Computed values

[PBE] cubic ZnRhSm2 [Fm-3m] (remark: 4f levels left out): theoretical Eg = 0.00 eV
[vdW-DF-cx] PbSbO2I [I4mm], no spin: theoretical Eg = 1.44 eV; vs measured: PbSbO2I (alloy, I4/mmm): band gap = 2.48 eV (UV/Vis diffuse reflectance)
[GW (G0W0@PBE)] tetragonal ordered Sc0.5Al0.5N [P-4m2], biaxial ε∥ = +1.5%, (100) plane: theoretical Eg = 3.14 eV
[LDA] rhombohedral ordered In0.5Al0.5N [R-3m], biaxial ε∥ = -1%, (0001) plane: theoretical Eg = 1.88 eV; vs measured: In0.5Al0.5N (alloy, wurtzite, P63mc): optical gap = 2.56 eV (film, sputtered on sapphire, degenerate n-type 10^20-10^21 cm-3, Burstein-Moss shifted)
[r2SCAN] tetragonal In4CuAg [I422], uniaxial [001] strain of +2%: theoretical Eg = 0.00 eV
[GW (G0W0@PBE)] zinc-blende SiGe [F-43m]: theoretical Eg = 1.01 eV; vs measured: Si0.5Ge0.5 (alloy, amorphous): optical gap = 1.45 eV (film, hydrogenated a-Si,Ge:H, about 50 at.% Ge, glow discharge, Tauc plot)
[HSE06] trigonal TiZr2Pb3O9 [P3m1]: theoretical Eg = 4.02 eV
[r2SCAN] triclinic Ca2AgF7 [P-1]: theoretical Eg = 1.74 eV
[r²SCAN+rVV10] cubic InN [F-43m]: theoretical Eg = 0.00 eV; vs measured: band gap = 0.61 eV (zincblende, direct)
[HSE06] tetragonal SnCs2O2F2 [I4/mmm]: theoretical Eg = 2.52 eV
[PBEsol] cubic CaCl2 [Fm-3m]: theoretical Eg = 4.70 eV; vs measured: CaCl2 (Pnnm): band gap = 10.5 eV (single crystal, XPS and quantum yield)
[HSE06@PBE] 2H-SnS2 [P-3m1]: theoretical Eg = 2.03 eV; vs measured: band gap = 2.31 eV
[r2SCAN] rhombohedral BiLiS2 [R-3m]: theoretical Eg = 1.77 eV
[r²SCAN+rVV10] tetragonal SnInLiSe4 [I-4]: theoretical Eg = 1.77 eV
[PBE0] cubic AuCs [Pm-3m], at p = 1.5 GPa: theoretical Eg = 1.63 eV; vs measured: AuCs (CsCl type, Pm-3m) at ambient pressure: optical gap = 2.6 eV (298 K)
[G0W0 with spin-orbit coupling] hexagonal SnNaAs [P63mc]: theoretical Eg = 0.94 eV; vs measured: band gap = 0.65 eV (powder, diffuse reflectance)
[HSE06@PBE] Zn2GeSiN4 [P21]: theoretical Eg = 3.94 eV
[LDA] hexagonal AlMoTiC [P63mc]: theoretical Eg = 0.00 eV
[HSE06] cubic InIr2Sc [Fm-3m]: theoretical Eg = 0.00 eV
[LDA] orthorhombic GeS [Pnma]: theoretical Eg = 0.96 eV; vs measured: band gap = 1.69 eV (orthorhombic layered alpha-GeS, 0 K, optical absorption)
[HSE06] monoclinic AlGaCu2Se2S2 [C2]: theoretical Eg = 2.18 eV
[HSE06] AgPbSeF [P4/nmm]: theoretical Eg = 2.01 eV
[HSE06] monoclinic Cs4BTe2I3 [C2/m]: theoretical Eg = 3.32 eV
[r2SCAN] rhombohedral EuRbAs2O7 [R3m]: theoretical Eg = 0.65 eV
[r2SCAN] monoclinic SnMgLa2O6 [P21/c]: theoretical Eg = 4.81 eV
[an optimally tuned hybrid with spin-orbit coupling] monoclinic GaSbO4 [P2/c]: theoretical Eg = 4.17 eV
[HSE06@PBE] quartz-type GaPO4, biaxial ε∥ = +1.2%, (0001) plane: theoretical Eg = 6.76 eV; vs measured: unstrained GaPO4 (P3121): band gap = 7.1 eV
[HSE06] tetragonal ZrH2B2O4 [P-4m2]: theoretical Eg = 5.43 eV
[DD-r²SCANH with spin-orbit coupling] tetragonal Ga4GeS4 [I-4]: theoretical Eg = 3.13 eV
[r²SCAN+U] tetragonal Fe2Ba2CsF11 [I4/mmm]: theoretical Eg = 3.80 eV
[HSE06@PBE] tetragonal Pb3S2Se [I4/mmm], biaxial ε∥ = +1.6%, (001) plane: theoretical Eg = 0.86 eV
[HSE06@PBE] SrH2 [Fm-3m]: theoretical Eg = 1.74 eV